DFT results

Task: estimate the r2SCAN result for HfNi9Sn2 (P4/mmm).
Answer: shear modulus μ 89.9 GPa, Young's modulus (Y) 233 GPa, Poisson's ratio (μ) 0.30, ρ_calc 10.4 g/cm^3, inverse volume compressibility 191 GPa and universal elastic anisotropy index 0.47

Q: What does r2SCAN give for Sr2RhPtN (P4/mmm)?
A: The L* (CIELAB colour) is 77, the CIE a* is -3, the CIELAB b* is 1 and the C*_ab is 3.

Task: estimate the r2SCAN result for K2IrO4 (C2/m).
Answer: net spin moment 0.0 μB/atom

Q: What does r2SCAN give for ErTiGe (P4/nmm)?
A: The second-order elastic constant C11 is 153 GPa, the second-order elastic constant C12 is 86.0 GPa, the second-order elastic constant C13 is 49.8 GPa, the second-order elastic constant C33 is 189 GPa, the second-order elastic constant C44 is 62.4 GPa and the second-order elastic constant C66 is 101 GPa.

Q: What does optB88-vdW give for Nb (Fddd) (at 9 gigapascals)?
A: The V/N is 18 Å³/atom.
Experimentally, Nb (Im-3m) at ambient pressure has a volume of 18.07 Å³/atom (diffraction).

Task: estimate the the study of a defect (r²SCAN, against HSE06's band edges) result for a Cu_i center in ZnCN2 (I-42d).
Answer: ΔE_f of the defect at midgap under optimal growth conditions for its formation 2.51 eV and formation energy of the interstitial with the Fermi level at midgap, referenced to the pure element 2.13 eV

Q: What does r2SCAN give for MnPd6In (P4/mmm)?
A: The magnetic moment at the Mn site is 4.14 μ_B.

Q: What does r²SCAN+rVV10 give for C11H15N3O5 (P21)?
A: The average C Bader charge is 0.53 e, the average H Bader charge is 0.10 e, the average O Bader charge is -1.15 e and the average N Bader charge is -0.52 e.

Task: estimate the HSE06 result for Sc7PS5 (Cmcm).
Answer: computed energy band gap 0.0 eV

Q: What does r²SCAN+rVV10 shifted to the HSE06 gap give for CsNpS2 (P63/mmc)?
A: The refractive index at 589 nm (E ⊥ c) is 2.27 and the refractive index n_c at 589 nm is 2.26.

Q: What does r²SCAN+rVV10 give for TlTmIn2Cl6 (R-3)?
A: The electron density-of-states effective mass is 0.94 m_e, the effective DOS N_c (T = 300 K) is 2.3e+19 cm^-3, the CB1–CB2 separation is 1.07 eV, the hole mass is 3.8 m_e, the valence band DOS mass is 5.3 m_e and the valence-band effective DOS at room temperature is 3.1e+20 cm^-3.

Task: estimate the r2SCAN result for Zr4C3O (Cmmm).
Answer: ρ_calc 6.75 g/cm^3, formation energy ΔE_cp relative to the most competing phases 6 meV atom⁻¹, cohesive energy 7.58 eV per atom and total density of states (TDOS) at E_F 0.22 per eV per atom

Task: estimate the r2SCAN result for Ca2PdPt3Sb4 (P-4m2).
Answer: resistivity–mean free path product along the worst axis 25.7 ×10⁻¹⁶ Ω m²

Q: What does r2SCAN give for a (010) slab of BaCuF4 (Cmc21) (F termination above F and Ba)?
A: The F surface-atom displacement along the outward normal, referenced to the slab center is -0.01 Å.

Q: What does r2SCAN give for a F_i-F_i pair in 4H-SiC?
A: The (0/2−) level relative to the valence band maximum is 1.58 eV.

Q: What does r2SCAN give for CeCo12B6 (R-3m)?
A: The resistivity–mean free path product along the worst axis is 24.6 ×10⁻¹⁶ Ω m² and the transport spin polarization P_t is 70 %.

Task: estimate the r2SCAN result for K3TaF8 (P63mc).
Answer: average self-force constant of K 45 N/m, average self-force constant of Ta 728 N/m and average self-force constant of F 132 N/m

Q: What does r²SCAN+rVV10 give for a disordered solid solution of Mo0.744W0.256S2 (R3m)?
A: The alloy mixing energy E_mix is -1.2 meV atom⁻¹, the regular solution parameter Ω is -0.020 eV per shared site, the ρ_calc is 5.60 g/cm^3 and the relative excess volume V^E/V_Vegard is 0.1 %.

Task: estimate the r²SCAN+rVV10 result for rhombohedral RbSmSe2(10-14) on hexagonal MoTe2(0001).
Answer: work of separation W_sep 0.32 J m⁻², shortest interatomic distance across the interface 3.71 Å and interface dipole potential -0.27 eV

Task: estimate the r2SCAN result for LiCuS (F-43m).
Answer: computed energy band gap 1.4 eV
In the lab, LiCuS (phase not stated) shows an optical gap of 2.0 eV (assuming indirect transition, sputtered film, optical transmission and reflection).

Q: What does HSEsol give for MnCo2In (Fm-3m) (remark: doubtful)?
A: The K_0 is 104 GPa.

Task: estimate the r²SCAN+rVV10 result for SrPrCuSe3 (Pnma).
Answer: shear modulus μ 28.1 GPa, Young's modulus (Y) 71.1 GPa, Poisson's ratio (μ) 0.27, ρ_calc 5.71 g/cm^3, inverse volume compressibility 49.8 GPa and universal elastic anisotropy index 0.54

Q: What does r2SCAN give for MgAlNbWN4 (P3m1)?
A: The ρ_calc is 8.24 g/cm^3, the formation energy ΔE_cp relative to the most competing phases is 119 meV atom⁻¹ and the cohesive energy is 6.02 eV per atom.

Task: estimate the r²SCAN+U result for Li2Tl3MoF9 (P-3m1).
Answer: basal-plane hole effective mass 5.4 m_e and c-axis hole mass m_h,c 12 m_e

Task: estimate the r2SCAN result for ScIr2Ga (P4/mmm).
Answer: mean Bader atomic volume of scandium 8.8 Å3, mean Bader atomic volume of iridium 19.9 Å3 and mean Bader atomic volume of gallium 11.5 Å3

Task: estimate the r2SCAN result for PtGe (P63/mmc).
Answer: K_0 167 GPa

Q: What does r2SCAN give for Sc3Ag2Zn7 (R-3m)?
A: The imaginary part of the interband dielectric function at 0.5 eV is 89, the imaginary part of the interband dielectric function at 0.75 eV is 49, the imaginary part of the interband dielectric function at 1 eV is 29, the imaginary part of the interband dielectric function at 1.25 eV is 19, the imaginary part of the interband dielectric function at 1.5 eV is 13 and the imaginary part of the interband dielectric function at 2 eV is 8.2.

Task: estimate the r²SCAN+rVV10 result for UP2S6 (P42/m) (300 K).
Answer: 3rd-order/2nd-order force ratio in percent for thermal displacements with classical statistics 16, four-phonon scattering as a percentage of all scattering of heat-carrying phonons 11 and tunnelling contribution as a percentage of thermal conductivity 4

Task: estimate the r2SCAN result for CuZnSeS (R3m).
Answer: d_NN(Cu–S) 2.28 Å, d_NN(Zn–S) 2.30 Å and d_NN(Zn–Se) 2.40 Å

Q: What does r²SCAN with HSE06 band edges give for a Dy_Mg center in Mg4Nb2O9 (P-3c1) (Wyckoff position 4d (1/3, 2/3, 0.31), most favorable growth conditions for the defect) (remark: further charges may be stable)?
A: The E_f(q = +1, E_F = E_VBM) is -2.57 eV and the E_f(q = 0, E_F = E_VBM) is 1.75 eV.

Q: What does r²SCAN+rVV10 give for LaMnC (P4/nmm)?
A: The resistivity–mean free path product along the worst axis is 26.9 ×10⁻¹⁶ Ω m² and the transport spin polarization P_t is -23 %.

Q: What does r2SCAN give for Rh5Be7 (Immm)?
A: The 450 nm reflectance is 51 %, the 550 nm reflectance is 52 %, the 633 nm reflectance is 51 % and the 650 nm reflectance is 51 %.